Computed values

Crystal  Space group  Case  Theory  Remark  Result  experiment
Nb3Si  Cmcm  ISPIN = 1  r2SCAN meta-GGA  -  computed band gap Eg 0.00 eV  Nb3Si (A15, Pm-3n): band gap = 0 eV (a metal, no gap)
InTaO4  Cmmm  -  PET-OMAD-S (machine-learned potential)  -  V/N 12.4 Å³ per atom  InTaO4 (P2/c): volume = 11.98 Å³/atom (diffraction)
Hf2NbRh6Zn3  Immm  -2.25% axial strain in the [010] direction  DFT-LDA  -  DOS within ~0.4 eV of EF 0.461 states/eV per atom  -
Co3GaC  Pm-3m  -  r2SCAN meta-GGA  -  magnetization M 0.58 Bohr magnetons per atom  -
CaAgInF6  P42nm  hole-type charge carriers  HSE06 with spin–orbit coupling  -  S at carrier concentration 1e+18 cm⁻³ and T = 900 K 828 uV/K; S at carrier concentration 1e+19 cm⁻³ and T = 900 K 629 uV/K; S at carrier concentration 1e+20 cm⁻³ and T = 900 K 430 uV/K; S at carrier concentration 1e+21 cm⁻³ and T = 900 K 227 uV/K  -
HfMoP  P-62m  -  r2SCAN meta-GGA  -  density of electronic states at εF 0.33 per eV per atom  -
Ir2VIn  P4/mmm  -  r2SCAN meta-GGA  -  Bader partial charge averaged over Ir sites -1.02 e; Bader partial charge averaged over V sites 1.32 e; Bader partial charge averaged over In sites 0.72 e  -
K3NS2O6·H2O  P-1  -  diffusion Monte Carlo on cohesion (with LDA's fixed nodes)  -  atomisation energy per atom calculated with diffusion QMC 3.99 eV per atom  -
MgGaNO  Pca21  (100) slab, film thickness 14.0 Å  HISS  -  CBM depth below vacuum 2.50 eV  -
Pb2O3 (lead sesquioxide)  P21/c  for T = 300 K  r2SCAN meta-GGA  -  median free path ℓ of the phonons that carry heat 18 nm; median group velocity of heat-carrying phonons 1.6 km s⁻¹; median relaxation time τ of the heat carriers 11 ps  -
C3H5AgOS2  P21/c  -  r2SCAN+rVV10  -  S rms displacement from equilibrium along a, ⟨u_a²⟩^(1/2), at 298 K 0.160 Å; root-mean-square displacement of sulfur atoms along b at 298 K 0.130 Å; rms displacement of S along c at 298 K 0.158 Å  -
CaSn(H2PO2)6  R-3  -  r2SCAN+rVV10  -  NN H–P separation 1.40 Å; NN P–O separation 1.49 Å; NN Sn–O separation 2.05 Å; NN Ca–O separation 2.33 Å  -
Dy2Mo3Si4  P21/c  -  r2SCAN meta-GGA  -  modulus of rigidity 106 GPa; Young's modulus of elasticity 262 GPa; Poisson coefficient 0.24; ρ 8.02 g/cc; bulk modulus (K) 166 GPa; universal elastic anisotropy index 0.08  -
Ca2HgBr6  C2/m  2D slab, 2-layer  TASK  -  computed band gap Eg 3.08 eV  -
Hf6MnIr5  Immm  -  r2SCAN meta-GGA  -  density of electronic states at εF 0.68 per eV per atom  -
Ge3Sn6C  R3m  -  BEEF-vdW  -  DOS within ~0.2 eV of EF 0.137 states/eV per atom  -
CsAuBr4  P21/c  -  r2SCAN+rVV10  -  energy above the convex hull 0.0 meV per atom; cohesive energy 2.64 eV per atom; ρ 5.12 g/cc; formation energy per atom including spin-orbit coupling -0.884 eV per atom  -
Ba3YMo2O9  C2/m  -  r2SCAN+U  -  me* 3.90 m_e  -
double perovskite barium indium niobate  -  Nb vacancy defect  r2SCAN with HSE06 band edges  further charges may be stable  (3+/2+) thermodynamic transition level above the valence band edge 1.38 eV; (3+/2+) thermodynamic transition level below the conduction band edge 3.74 eV; (2+/0) thermodynamic transition level above the valence band edge 1.56 eV; (2+/0) thermodynamic transition level below the conduction band edge 3.56 eV; (0/1-) thermodynamic transition level above the valence band edge 1.74 eV; (0/1-) thermodynamic transition level below the conduction band edge 3.38 eV  -
CaLaPt  F-43m  -  r2SCAN meta-GGA  -  V/N 29.6 Å³ per atom  -
InGa2AlSb4  P3m1  -  r2SCAN+D3(BJ)  -  computed minimum direct band gap 0.253 eV  -
CoRuAl2  Fm-3m  -  r2SCAN meta-GGA  -  Co 3d partial density of states at the Fermi level per eV per Co atom 0.39; Ru 4d partial density of states at the Fermi level per eV per Ru atom 0.36; Al 3p partial density of states at the Fermi level per eV per Al atom 0.13  -
Sc2MgPd4Zn  R-3m  -  r2SCAN meta-GGA  -  EFG asymmetry parameter η at the Zn site 0.00; size of the Zn NMR quadrupolar coupling CQ 1.13 MHz; highest-frequency Zn NQR line 0.340 MHz  -
Sc4TiN5  I4/mmm  -  r2SCAN meta-GGA  -  formation enthalpy -2.12 eV per atom  -